Computed values

| Crystal | Space group | Case | Theory | Result | experimental value |
|---|---|---|---|---|---|
| Ag4Ni3Sb2O10 | C2/m | - | r2SCAN+U | Cv (T = 50 K) 80 J/(mol K); Cv (T = 100 K) 167 J/(mol K); Cv (T = 200 K) 300 J/(mol K); Cv (T = 298 K) 372 J/(mol K); Cv (T = 600 K) 443 J/(mol K); Cv (T = 1000 K) 462 J/(mol K) | - |
| AgInS2 | P3m1 | element: Ag | r2SCAN+rVV10, harmonic | upper-to-lower edge frequency ratio of the lowest phonon band gap (r2SCAN, 1 if no gap) 1.12; zero-point energy (r2SCAN) 30.4 meV per atom; vib. entropy (298 K, r2SCAN) 152.8 J/(mol K); r2SCAN Ag-projected mean phonon frequency ⟨ω⟩ 65 cm^-1; r²SCAN average force constant of silver 45 N/m; one-dimensional root-mean-square displacement of silver at 0 K from r2SCAN 0.06 angstrom | - |
| barium vanadium sulfide (BaVS3) | Pm$\bar{3}$m | under an applied pressure of 6 GPa | PBEsol+DMFT | electronic specific-heat coefficient γ 7.595 mJ/(mol K²) | - |
| MgAgP | P4/nmm | - | GGA-PBEsol | lowest zone-center optical phonon frequency (negative if imaginary) 66.25 cm^-1; α$_{V}$/3 (300 K) 20.28 10⁻⁶/K; linear thermal expansivity normal to the c-axis at 300 K 27.43 10⁻⁶/K; CTE ∥ c at 300 K 5.989 10⁻⁶/K; Grüneisen coefficient at a temperature of 300 K 2.380; C$_{p}$(300 K) 73.35 J/(mol K) | - |
| Sn$_{3}$Au$_{2}$Sr | C2/m | - | r²SCAN | E$_{hull}$ 66 meV per atom; cohesive energy of the solid 3.49 eV/atom; DOS at E$_{F}$ 0.33 per eV per atom; band value of the electronic specific heat coefficient 4.62 mJ/(mol K²); calculated density 8.94 g/cm^3; formation enthalpy with spin-orbit coupling -0.431 eV/atom | - |
| Al$_{2}$CaSe$_{2}$S$_{2}$ | Cccm | - | r²SCAN | Cv (T = 50 K) 43.4 J/(mol K); Cv (T = 100 K) 92.4 J/(mol K); Cv (T = 200 K) 137.9 J/(mol K); Cv (T = 298 K) 155.4 J/(mol K); Cv (T = 600 K) 169.4 J/(mol K); Cv (T = 1000 K) 172.9 J/(mol K) | - |
| CuCa$_{2}$Ge$_{3}$ | Pmm2 | - | r²SCAN | E$_{hull}$ 40 meV per atom; cohesive energy of the solid 3.84 eV/atom; DOS at E$_{F}$ 0.27 per eV per atom; band value of the electronic specific heat coefficient 3.84 mJ/(mol K²); calculated density 4.65 g/cm^3 | - |
| CdLaCsSe$_{3}$ | Cmcm | - | r2SCAN, harmonic, at constant volume | molar heat capacity at constant volume at 298 K (harmonic, r²SCAN) 145.8 J/(mol K) | - |
| CoYGe | Pnma | - | PBEsol+DMFT at 600 K with a fixed double counting | spectral weight on magnetic ions normalised to the total at the poorer edge of the DMFT energy gap, assigned 0 if there is no gap or a broad band sets it 0.00 %; electronic heat capacity coefficient by DMFT 6.9 mJ/(mol K²) | Sommerfeld coefficient 6.6 mJ/(mol K²) (below 10 K, from the specific heat, on a single crystal) |
| Zn$_{4}$Cu$_{2}$Zr$_{3}$ | Cccm | - | r²SCAN | E$_{hull}$ 65 meV per atom; cohesive energy of the solid 3.67 eV/atom; DOS at E$_{F}$ 0.73 per eV per atom; band value of the electronic specific heat coefficient 15.57 mJ/(mol K²); calculated density 7.42 g/cm^3 | - |
| Ga2TeSe2 | I41md | - | r2SCAN+rVV10, harmonic, at constant volume | molar heat capacity at constant volume at 298 K (harmonic, r²SCAN) 118.0 J/(mol K) | - |
| antiperovskite InTi$_{3}$N | - | biaxial ε$_{∥}$ = +2%, (001) plane | PBEsol+DMFT | electronic specific-heat coefficient γ 13.355 mJ/(mol K²) | - |
| CuBaF$_{5}$ | Immm | - | r²SCAN | S$_{vib}$(50 K) 23.1 J/(mol K); S$_{vib}$(100 K) 67.2 J/(mol K); S$_{vib}$(200 K) 142.1 J/(mol K); S$_{vib}$(298 K) 198.1 J/(mol K); S$_{vib}$(600 K) 309.4 J/(mol K); S$_{vib}$(1000 K) 396.2 J/(mol K) | - |
| Ga$_{3}$MgLa$_{4}$ | P4/mmm | - | r²SCAN | E$_{hull}$ 79 meV per atom; cohesive energy of the solid 3.74 eV/atom; DOS at E$_{F}$ 0.77 per eV per atom; band value of the electronic specific heat coefficient 14.56 mJ/(mol K²); calculated density 5.90 g/cm^3 | - |
| BiSrNa$_{2}$F$_{8}$ | Pmmm | - | r²SCAN | E$_{hull}$ 80 meV per atom; cohesive energy of the solid 4.07 eV/atom; DOS at E$_{F}$ 0.20 per eV per atom; band value of the electronic specific heat coefficient 5.6 mJ/(mol K²); calculated density 4.78 g/cm^3; formation enthalpy with spin-orbit coupling -2.916 eV/atom | - |
| TiAl | R-3m | - | PBEsol+DMFT | electronic specific-heat coefficient γ 7.124 mJ/(mol K²) | - |
| RuY | P6$_{3}$/mmc | - | PBEsol+DMFT | electronic specific-heat coefficient γ 2.134 mJ/(mol K²) | - |
| AlNi$_{2}$Si$_{2}$ | P$\bar{3}$m1 | - | r²SCAN | E$_{hull}$ 97 meV per atom; cohesive energy of the solid 4.87 eV/atom; DOS at E$_{F}$ 0.24 per eV per atom; band value of the electronic specific heat coefficient 2.80 mJ/(mol K²); calculated density 5.32 g/cm^3 | - |
| delafossite AgAlO2 | R-3m | at 3 GPa | PET-OMAD-S (machine-learned potential) | lowest zone-center optical phonon frequency (negative if imaginary) 94.66 cm^-1; α$_{V}$/3 (300 K) 6.931 10⁻⁶/K; linear thermal expansivity normal to the c-axis at 300 K 9.109 10⁻⁶/K; CTE ∥ c at 300 K 2.574 10⁻⁶/K; Grüneisen coefficient at a temperature of 300 K 1.297; C$_{p}$(300 K) 73.72 J/(mol K) | - |
| Ag$_{3}$In alloyed with Cu at 7 of 15 Ag positions | - | - | r²SCAN | volume change vs. the unreacted elements -7.09 %; formation energy (E$_{form}$) 0.0127 eV/atom; ΔE vs. competing phases 0.054 eV/atom | - |
| NH4F·NH3 | Pca21 | - | r2SCAN+rVV10 | S$_{vib}$(50 K) 11 J/(mol K); S$_{vib}$(100 K) 33 J/(mol K); S$_{vib}$(200 K) 76 J/(mol K); S$_{vib}$(298 K) 112 J/(mol K); S$_{vib}$(600 K) 196 J/(mol K); S$_{vib}$(1000 K) 277 J/(mol K) | - |
| InFe$_{8}$Ti$_{3}$ | R3m | - | r²SCAN | E$_{hull}$ 9 meV per atom; cohesive energy of the solid 4.64 eV/atom; DOS at E$_{F}$ 0.50 per eV per atom; band value of the electronic specific heat coefficient 14.3 mJ/(mol K²); calculated density 7.19 g/cm^3 | - |
| VSSe | P3m1 | on the lattice of HfSSe | PBEsol+DMFT | electronic specific-heat coefficient γ 27.522 mJ/(mol K²) | - |
| TaNiSi | P-6m2 | - | PBEsol+DMFT | electronic specific-heat coefficient γ 4.173 mJ/(mol K²) | - |